C12H12CrO6 (R3, hexagonal axes, Z = 3, 293 K, diffraction) by measurement -> unit-cell volume 957.6 Å³
AmSb (rocksalt, Fm-3m, Z = 4, annealed at 1000 °C) by measurement -> unit-cell volume 242.7 Å³
Mn3Rh (Pm-3m, 4 atoms per cell) by measurement -> unit-cell volume 55.31 Å³
SrZnPF (P4/nmm, Z = 2, diffraction) by measurement -> unit-cell volume 146.5 Å³
LiInSiO4 (Pnma, Z = 4, 293 K, diffraction) by measurement -> unit-cell volume 308.6 Å³
AlH18CS2N3O14 (P31m, 117 atoms per cell, diffraction) by measurement -> unit-cell volume 1069 Å³
Ca2InN (Cmcm, 16 atoms per cell, X-ray diffraction) by measurement -> unit-cell volume 354.6 Å³
Al3Ni2 (hexagonal, P-3m1, Z = 1) by measurement -> unit-cell volume 68.73 Å³
Ba13Dy8Zn4Pt4O37 (I4/m, Z = 2, diffraction) by measurement -> unit-cell volume 1996 Å³
CeNi5 (P6/mmm, 6 atoms per cell, diffraction) by measurement -> unit-cell volume 82.34 Å³
KHgP3O9 (P212121, 56 atoms per cell, diffraction) by measurement -> unit-cell volume 782 Å³
La3AlO (Pm-3m, Z = 1, X-ray powder diffraction) by measurement -> unit-cell volume 127.4 Å³